First-principles data

Au2Hg (Cmcm) by DFT (r2SCAN) → magnetization M 0.00 μB per atom
NaBa2CuO4 (P4/mmm) by DFT (r2SCAN) → magnetization M 0.00 μB per atom
LaCuOSe (P4/nmm) by hybrid DFT (HSE06) → calculated band gap 2.69 eV; vs measured: band gap 2.8 eV (ZrCuSiAs type)
orthorhombic GaIrSc (Pnma) by DFT (r2SCAN) → calculated band gap 0.00 eV
rock-salt SrS, at 6 GPa by GW (G0W0 from PBE) → calculated smallest direct gap 4.091 eV; vs measured: SrS (NaCl structure, Fm-3m) at ambient pressure: smallest direct gap 4.83 eV (2 K, at X)
triclinic Mn₃O₅ (P-1) by r2SCAN+U → magnetization 0.00 T, magnetic energy difference ΔE = E_other − EFM (lowest-energy other order) -4 meV per magnetic atom
monoclinic Pb₃GeO₅ (P2₁) by DFT (r2SCAN) → density 8.29 g/cm³, energy above the lowest-energy combination of other phases -3 meV per atom, E_coh per atom 4.42 eV per atom
Pt2HfAl (P63/mmc) by DFT-PBE → volume 17.3 Å³ per atom
BaZrGe2 (Pmn21) by DFT-PBEsol → calculated band gap 0.00 eV
AgZn3 (P63/mmc) by PET-OMAD, quasi-harmonic to first order (on a structure that the potential relaxed and DFT didn't) → orientationally averaged coefficient of linear thermal expansion α at room temperature from a machine-learned interatomic potential 6.9 ×10⁻⁶ K⁻¹, average linear CTE (300–1000 K, MLIP) 7.2 ×10⁻⁶ K⁻¹, thermodynamic Grüneisen parameter at room temperature computed with a machine-learned interatomic potential 0.81, linear thermal expansion coefficient along the a axis at room temperature from a machine-learning potential 16.2 ×10⁻⁶ K⁻¹, αb (300 K, MLIP) 16.2 ×10⁻⁶ K⁻¹, thermal expansion coefficient along the c axis at room temperature from a machine-learned potential -11.6 ×10⁻⁶ K⁻¹
AgWO3 (Pm-3m) by DFT (r2SCAN) → density 9.54 g/cm³, energy above the lowest-energy combination of other phases 242 meV per atom, E_coh per atom 5.48 eV per atom, density of states at the Fermi energy 0.22 per eV per atom
rhombohedral In₃AsSe₃ (R3m) by DFT (r2SCAN) → magnetization M 0.00 μB per atom
zinc-blende ZnS by DFT (r2SCAN) → volume 19.6 Å³ per atom; vs measured: volume 19.78 Å³/atom (diffraction)
Li3Sb (Fm-3m), -0.5% uniaxial strain along [111] by DFT-PBEsol → wavenumber of the lowest-lying optical phonon at the Brillouin zone centre (negative if imaginary) 179.7 cm^-1
orthorhombic V₅LiO₈ (Pmna) by DFT (r2SCAN) → density 4.47 g/cm³, energy above the lowest-energy combination of other phases 55 meV per atom, E_coh per atom 5.98 eV per atom
Ag2HgSiTe4 (I-42m) by DFT-PBEsol (remark: doubtful: it includes the strain energy of another functional's geometry) → formation enthalpy -0.03 eV per atom
rhombohedral PaNaO₃ (R3c) by r2SCAN+rVV10 → low-frequency dielectric constant 17.2
cubic ZnNaAs (F-43m), (110) surface by r2SCAN+rVV10 → surface formation energy 0.37 J m⁻²
hexagonal Ni₆MgGe₆ (P6/mmm) by DFT (r2SCAN) → volume 13.2 Å³ per atom
hexagonal NbHfC₂ (P-6m2) by DFT-PBE → density of states within about 0.2 eV of the Fermi energy 0.677 states/eV per atom, avg. Fermi velocity vF 3.074 10⁵ m/s
cubic Sn₂Cs₂O₃ (I2₁3) by DFT (r2SCAN) → density 5.00 g/cm³, energy above the lowest-energy combination of other phases 10 meV per atom, E_coh per atom 3.91 eV per atom; vs measured: Sn2Cs2O3 (orthorhombic, Pnma): density 4.84 g/cm³
rock-salt BaO (Fm-3m) by TPSS → electron effective mass m* 0.50 m_0; vs measured: BaO (phase not stated): electron mass 0.59 m_e (600 K, Hall mobility)
trigonal Al₂GaInN₄ (P3m1), -1% uniaxial strain along [1-100] by DFT (LDA) → calculated band gap 1.36 eV
Ta2NbN3 (P-6) by DFT-PBEsol → bulk modulus B0 318 GPa